Nd3MnGaS7 (P63) | r2SCAN | E(VB) − E(VB−1) in the spin channel of the valence-band maximum 0.00 eV
hexagonal pentatitanium trisilicide | r2SCAN | vibrational free energy at 50 K 50 meV atom⁻¹ | vibrational free energy at 100 K 49 meV atom⁻¹ | vibrational free energy at 200 K 39 meV atom⁻¹ | vibrational free energy at 298 K 21 meV atom⁻¹ | vibrational free energy at 600 K -76 meV atom⁻¹ | vibrational free energy at 1000 K -261 meV atom⁻¹
rhombohedral intermetallic MnCo2Ga4 (R-3m), (01-15) facet | r2SCAN | surface energy γ 1.42 J m⁻²
orthorhombic Rb2BaCdSb2 (rubidium barium cadmium antimonide) (Pmc21) | r²SCAN+rVV10 | dNN(Cd–Sb) 3.00 Å | dNN(Ba–Sb) 3.47 Å | dNN(Rb–Sb) 3.48 Å
monoclinic O9 P2 Sr2 Ti1 (Cc), Ti antisite on the Sr site (Ti_Sr), on the 4a site, fractional coordinates 0, 0.38, 0.5 | r²SCAN with HSE06 band edges (remark: further charges may be stable) | trap level Et − Ev (+/2+) 2.61 eV | trap depth Ec − Et (+/2+) 1.93 eV | trap level Et − Ev (0/+) 3.69 eV
rhombohedral C1 N1 Zr2 (R-3m), spin-orbit: if heavy | r2SCAN | phonon-limited resistivity at room temperature along the most conductive direction (r2SCAN, with any spin-orbit correction) 12.59 uOhm cm | resistivity along the most resistive direction divided by that along the least resistive (r²SCAN, any spin-orbit correction included) 1.04 | phonon-limited resistivity at 77 K from the Ziman formula (r2SCAN, including any spin-orbit correction) 0.80 uOhm cm | (1/ρ)(dρ/dT) of the phonon-limited resistivity at room temperature in r2SCAN with any SOC correction 0.475 % per K | electron transport relaxation time τtr at room temperature (Drude model, r2SCAN, incl. any SOC correction) 8.9 fs | unscreened plasma frequency (r2SCAN, spin-orbit corrected where applicable) 6.55 eV
monoclinic Ag2Mn3S6 (silver manganese sulfide) (C2/m) | r2SCAN | stiffness coefficient c46 1.1 GPa
Zn2SeS (P-4m2), S vacancy | r²SCAN with HSE06 band edges (remark: further charges may be stable) | trap level Et − Ev (0/2+) 1.48 eV | trap depth Ec − Et (0/2+) 1.28 eV | trap level Et − Ev (2-/0) 2.45 eV | trap depth Ec − Et (2-/0) 0.31 eV
rhombohedral SrIn2SnO6 (strontium indium tin oxide) (R-3) | r²SCAN+D3(BJ) | mean electronic dielectric constant ε∞ 3.428 | directionally averaged long-wavelength refractive index 1.851 | double refraction (ne − no) -0.215
hexagonal Fe3PbGe2 (iron lead germanide) (P-6m2) | MACE-MPA-0 (machine-learned potential) | C44 28.09 GPa | isotropic Poisson ratio (VRH) 0.305 | vL (polycrystal) 4.174 km s⁻¹ | transverse sound velocity vt of the polycrystalline aggregate 2.211 km s⁻¹ | elastic Debye temperature θD 287.8 K
trigonal Hf3 Pt1 S3 Se5 (P3m1), -1% (0001) biaxial strain | HISS+SOC | calculated lowest direct band-gap energy E_dir 1.759 eV
monoclinic Ag2Co3F8 (silver cobalt fluoride) (C2/m) | r²SCAN+U | magnetization 0.58 T
orthorhombic CsEuBr3 (cesium europium bromide) (Pnma) | r²SCAN+rVV10 | net spin moment 1.40 Bohr magnetons per atom
Ho4RuBr5 (P42/nnm) | r²SCAN+rVV10 | electron eff. mass (ab plane) 4.1 mₑ | electron effective mass along c 11 mₑ
triclinic As1 Ni1 O3 (P-1) | r²SCAN+U | highest magnetic moment on any atom 1.70 μB | magnetization 0.00 T | energy gain of the FM state over the most stable alternative spin configuration -13 meV per magnetic atom
Ga2AlN3 (Imm2), +1% biaxial strain in the (001) plane | M06 | calculated VBM–CBM gap 4.37 eV [lab value: Ga2AlN3 (alloy, P63mc): band gap = 4.09 eV (film, photoluminescence peak)]
monoclinic hafnium oxide (P21/c), In on the Hf site next to La on the Hf site (In_Hf–La_Hf) | HSE06 | binding energy of the complex (> 0 is attractive) for In_Hf⁻ + La_Hf⁻ -> (In_Hf-La_Hf)²⁻ -0.09 eV
orthorhombic Ba1 Br1 Se1 (Immm), -4.5% uniaxial deformation along [010], cell otherwise fixed | B3PW91 | calculated VBM–CBM gap 2.78 eV
AlN (aluminum nitride) | HSE06 | net spin moment 0.00 Bohr magnetons per atom
triclinic ordered Hf0.25Zr0.75O2 (P-1), hole carriers | r²SCAN + spin-orbit coupling | thermoelectric power at room temperature and a carrier density of 1e+18 cm⁻³ 685 μV/K | thermoelectric power at room temperature and a carrier density of 1e+19 cm⁻³ 487 μV/K | thermoelectric power at room temperature and a carrier density of 1e+20 cm⁻³ 292 μV/K | thermoelectric power at room temperature and a carrier density of 1e+21 cm⁻³ 105 μV/K
hexagonal intermetallic Y3Mg3Pd2Au (P-62m) | r2SCAN | stiffness coefficient c11 95.6 GPa | stiffness coefficient c12 64.3 GPa | stiffness coefficient c13 68.3 GPa | stiffness coefficient c33 90.8 GPa | stiffness coefficient c44 26.7 GPa
monoclinic (H3O)Al(H5O2)F5·2H2O (Pc), (010) facet, top layer AlF4, then 6 H, from the bulk band edges | HSE06 | E_vac − E_CBM 1.30 eV
orthorhombic ordered Hg0.5Zn0.5Te (Pmn21) | r²SCAN+rVV10 shifted to the HSE06 gap | calculated absorption onset energy minus bandgap 0.12 eV | energy at which direct absorption first reaches 10 per micrometre 2.17 eV | direct optical absorption coefficient α at λ = 589 nm 8.7 per μm | theoretical maximum power conversion efficiency of a 0.5 μm thick solar cell from direct absorption 27.6 %
CuUF6 (P-1) | HSE06 | max. abs. magnetic moment per U atom (within atomic spheres) 1.61 μB | max. abs. magnetic moment per Cu atom (within atomic spheres) 0.83 μB
defect chalcopyrite zinc indium selenide | r²SCAN+rVV10 | bulk modulus K 39 GPa
MgCd2Sb2 (P42/nmc) | HSE06 | calculated minimum direct band gap 0.76 eV
ScTiRu6B (F-43m) | r2SCAN | density 9.480 g/cm3 | average nearest-neighbor distance 2.244 Å | lattice parameter a 7.924 Å | mean separation ⟨d⟩ between scandium and its 12 closest neighbors 2.803 Å | mean separation ⟨d⟩ between titanium and its 12 closest neighbors 2.803 Å
rhombohedral Tl3Ce3InS8 (thallium cerium indium sulfide) (R-3m) | r²SCAN+rVV10 | Fermi-level DOS projected onto Tl 6s orbitals (per eV per Tl atom) 0.003 | Fermi-level DOS projected onto Tl 6p orbitals (per eV per Tl atom) 0.006 | Fermi-level DOS projected onto Ce 5d orbitals (per eV per Ce atom) 0.011 | Fermi-level DOS projected onto Ce 4f orbitals (per eV per Ce atom) 4.87 | Fermi-level DOS projected onto In 5s orbitals (per eV per In atom) 0.002 | Fermi-level DOS projected onto In 5p orbitals (per eV per In atom) 0.001
CaO(100) with a ZnSe(110) overlayer | r²SCAN+rVV10 with HSE06 band edges | valence band offset Ev(ZnSe) − Ev(CaO) 0.555 eV | conduction band offset Ec(ZnSe) − Ec(CaO) -2.42 eV
hexagonal ScNb4MoB12 (scandium niobium molybdenum boride) (P6/mmm), (10-16) facet | r2SCAN | surface energy γ 2.00 J m⁻²
spinel magnesium thioaluminate, start: r²SCAN | GW (G0W0@r²SCAN) | calculated VBM–CBM gap 4.24 eV [lab value: MgAl2S4 (Pnma): optical gap = 4.33 eV (at 13 K, by optical absorption, on a single crystal)]
hexagonal ZrS2 (zirconium disulfide) (P63mc), -1% (0001) biaxial strain | SCAN+rVV10 | orientationally averaged effective hole mass (harmonic average) 0.816 mₑ | strain energy Es 2.547 meV atom⁻¹ | mean in-plane normal stress in the tension-positive convention -1.681 GPa